First-principles data

Na2ZnFe(PO4)2 (space group P21/c) | r2SCAN+U | energy of formation: -2.32 eV/atom
Zr4SnTe10 (space group No. 12) | r2SCAN+D3(BJ) | density of states within about 0.4 eV of the Fermi level: 0.287 states/eV per atom
VOF2 (space group No. 1) | r2SCAN+U | nearest neighbours (V–O): 1.63 Å | nearest neighbours (V–F): 1.85 Å
CsCdPO4 (space group No. 4) | r2SCAN | electron Frohlich coupling: 3.51 | electron polaron binding: 130 meV | electron polaron mass: 1.1 m_e | hole Frohlich coupling: 13.3 | mean longitudinal polar phonon: 35 meV
Sm3ReO7 (space group No. 38) | r2SCAN | rms displacement along one axis at 0 K (Sm): 0.032 Å | rms displacement along one axis at 0 K (Re): 0.026 Å | rms displacement along one axis at 0 K (O): 0.058 Å
HfVO4 (space group No. 12) | r2SCAN+U | energy above hull: 45 meV/atom | density: 6.26 g/cm³ | formation energy with spin-orbit coupling: -3.133 eV/atom
Ca2YSc (space group No. 99) | r2SCAN | interband ε2 (3 eV): 4.1 | interband ε2 (5 eV): 3.3
elpasolite K2LiAlF6 | r2SCAN | highest polar longitudinal frequency: 653 cm-1
ErBiGeO5 (space group Pbca) | r2SCAN | quadrupole coupling size (Ge): 17.2 MHz | highest NQR line (Ge): 2.69 MHz
Gd6MnPo2 (space group No. 189) | HSE06 (remark: without scattering by electrons or spins, k-mesh untested; metallic, and in good metals electrons carry most of the heat; the lattice part leaves out scattering by electrons, so may be too high) | lattice thermal conductivity along a at 300 K by the Boltzmann equation in HSE06: 1.02 W/(m K) | lattice thermal conductivity along b at 300 K by the Boltzmann equation in HSE06: 1.02 W/(m K) | lattice thermal conductivity along c at 300 K by the Boltzmann equation in HSE06: 1.34 W/(m K) | mean lattice thermal conductivity with one isotope of each element at 300 K by the Boltzmann equation in HSE06: 1.13 W/(m K) | lattice thermal conductivity in its best direction at 300 K by the Boltzmann equation in HSE06: 1.34 W/(m K)
LaThN2 (space group No. 166) | r2SCAN | reflectance (450 nm): 17 % | reflectance (550 nm): 7 % | reflectance (633 nm): 14 % | reflectance (650 nm): 30 %
C6H6N4O3Pb (space group No. 14) | r2SCAN+rVV10 | mean Bader basin volume (Pb): 21.3 Å³ | mean Bader basin volume (C): 8.9 Å³ | mean Bader basin volume (O): 14.8 Å³ | mean Bader basin volume (N): 13.9 Å³ | mean Bader basin volume (H): 4.4 Å³
Mg3Ta6O11 (space group No. 164), hole transport | r2SCAN with spin–orbit coupling (remark: The undoped crystal's own electrons and holes change the coefficient by 10 μV/K or more up to 10¹⁹ per cm³ at 600 K and up to 10²⁰ at 900 K, and the second set's often at heavier doping and lower temperature too. Those values, of which some even have their sign reversed, hang on the gap, and on giving electrons and holes the same relaxation time. r2SCAN usually makes a gap too narrow. HSE06 gives these bands a gap of 1.17 eV) | Seebeck coefficient at 900 K (doping 1e+18 per cm³): -71 μV/K | Seebeck coefficient at 900 K (doping 1e+19 per cm³): 13 μV/K | Seebeck coefficient at 900 K (doping 1e+20 per cm³): 276 μV/K | Seebeck coefficient at 900 K (doping 1e+21 per cm³): 149 μV/K
LaCu2ZnAl (space group No. 119) | r2SCAN | unscreened plasma energy of free electrons: 5.05 eV | least unscreened plasma energy over polarisations: 4.19 eV | lowest plasmon: 12.78 eV | plasmonic quality −ε1/ε2 at 633 nm: 0.36 | sunlight absorbed by an opaque piece: 32 % | daylight through a 10 nm film: 30 %
Cmcm ZrSi2 (010) on Cmcm Gd3NbO7 (010) | r2SCAN+rVV10 (remark: this method failed a lab check: work of separation) | work of separation: 1.50 J/m²
KTlCaCl6 (space group P-31c) | r2SCAN+rVV10 | band centre from the valence band top (filled shells, Cl 3p): -0.84 eV
K2MnS2 (space group No. 72), uniaxial [100] strain of +0.75% | MACE-MPA-0+D3(BJ) (machine-learned potential) | volume: 26.8 Å³/atom; vs experimental value: unstrained K2MnS2 (Ibam): volume 27.06 Å³/atom (diffraction)
Ca8IrIn2 (space group No. 12) | r2SCAN | states at Fermi level with spin-orbit coupling: 0.80 per eV per atom
Co2FeGa (space group Fm-3m) | r2SCAN | net moment: 1.30 μB/atom; vs experimental value: saturation moment per atom 1.29 μB
Mg5Zn2O7 (space group No. 59) | derived from a search for surface states (r2SCAN) (remark: may differ on a face or cut of like energy) | share of the crystal's semilocal gap that the face keeps: 93 %
BiGaV2O8 (space group No. 164) | r2SCAN | elastic constant (C11): 175 GPa | elastic constant (C12): 96.3 GPa | elastic constant (C13): 76.9 GPa | elastic constant (C33): 181 GPa | elastic constant (C44): 24.7 GPa | elastic constant (C14): 6.7 GPa
Sr5Pd2Ag (space group No. 69), neutral strontium self-interstitial, relative to the pure elements, supercell of 32 atoms | optB88-vdW (remark: doubtful: it includes the strain energy of another functional's geometry) | defect formation energy: 2.45 eV
ScNi5P (space group P4/mmm) | r2SCAN | electrons per atom (filled shells, Sc 3d): 2.0 | band centre from the Fermi level (filled shells, Sc 3d): -2.77 eV | electrons per atom (filled shells, Ni 3d): 8.9 | band centre from the Fermi level (filled shells, Ni 3d): -2.29 eV | electrons per atom (filled shells, P 3p): 3.8 | band centre from the Fermi level (filled shells, P 3p): -5.88 eV
CaYbZn4 (space group No. 44) | r2SCAN | states at Fermi level with spin-orbit coupling: 0.88 per eV per atom